In the lab, SiP2O7 (P21/c) shows a volume of 10.88 Å³/atom (diffraction). r²SCAN gives SiP2O7 [P6_3/m] a volume of 11.6 Å³/atom.
HSEsol predicts that Ba8CrRh7F40 [P-1] has a volume of 14.0 Å³/atom.
Experiment gives YNiSb (F-43m) a volume of 20.96 Å³/atom (diffraction). r²SCAN+rVV10 predicts that YNiSb [F-43m] has a volume of 20.9 Å³/atom.
r²SCAN gives Lu3AgO6 [P-1] a volume of 12.8 Å³/atom.
When TmVO4 (I41/amd) is measured, the volume is 12.66 Å³/atom (diffraction). r²SCAN gives TmVO4 [I41/a] a volume of 11.3 Å³/atom.
HISS predicts that CrNi5 [P-62m] (remark: doubtful) has a volume of 12.1 Å³/atom.
r²SCAN predicts that PtSn6Sb [C2/m] has a volume of 29.7 Å³/atom.
HSE gives Mn2AlSi [I4mm] a volume of 12.6 Å³/atom.